Simulation summary

When Cl2 P1 Sc2 (space group P-3m1) is calculated with r²SCAN+rVV10, the density is 3.01 g/cm³, the energy above competing phases is -53 meV/atom, the cohesive energy is 5.08 eV/atom and the states at Fermi level is 0.28 per eV per atom.
When hollandite titanium dioxide (space group I4/m) is calculated with r²SCAN+rVV10, the change of the mean refractive index with pressure is 2.88 10⁻³ per GPa, the largest acousto-optic figure of merit for longitudinal sound is 6.08 10⁻¹⁵ s³/kg and the largest Brillouin figure n⁷p²/ρv is 468.8 10⁻⁹ m² s/kg.
We ran r²SCAN on As3 Mn4 Sb1 (space group P-6m2) and found that its calculated band gap is 0.00 eV.
Experiment gives Ba1 Cu2 Se2 (Pnma) a band gap of 1.63 eV (diffuse reflectance). We ran PBEsol on Ba1 Cu2 Se2 (space group I4/mmm) and found that its calculated band gap is 0.28 eV.
We ran r²SCAN+U on O6 Ti2 V1 (space group I41/amd) (remark: the magnetic order is undecided) and found that its largest atomic moment is 0.84 μB, its magnetisation is 0.11 T, its size of the spin polarisation at Fermi level is 100 % and its lead of parallel spins over the best other order is 0.0 meV per magnetic atom.
When Fe1 O4 Sr2 (space group Cmce) is calculated with r²SCAN+U (remark: the magnetic order is undecided), the lead of parallel spins over the best other order is 1 meV per magnetic atom.
We ran vdW-DF-cx on Be1 Ca1 Si2 (space group Cmcm) and found that its net magnetic moment is 0.00 μB per atom.
When Cu2 Si4 Sr3 (space group P-62m) is calculated with r²SCAN+rVV10, the density is 4.15 g/cm³, the cohesive energy is 4.21 eV/atom and the states at Fermi level is 0.34 per eV per atom.
When Ca2 H4 Ir1 (space group I4/mmm) is calculated with PBEsol, the calculated band gap is 0.00 eV.
We ran WC on Al2 Cu1 Pt1 (space group P3m1) (remark: doubtful) and found that its mean Fermi velocity is 6.898 10⁵ m/s.
When I1 O3 Rb1 (space group R3m) is calculated with PBEsol, the bulk modulus is 28 GPa.
When Ge1 Ti1 Y1 (space group P4/nmm) is calculated with PBE, the formation energy is -0.72 eV per atom.
When Ag2 Be1 I4 (space group I-42m) is calculated with HSE06, the calculated band gap is 3.47 eV.
We ran HSE06 on Na1 Sc1 Se3 Zn1 (space group Pnma) and found that its calculated least direct gap is 2.49 eV.
We ran r²SCAN+rVV10 on orthorhombic perovskite calcium hafnium sulfide and found that its volume is 21.3 Å³ per atom.
When Ba2 H6 Pt1 (space group Fm-3m) is calculated with isotropic Eliashberg theory in r²SCAN, the superconducting temperature by isotropic Eliashberg theory is 0.2 K.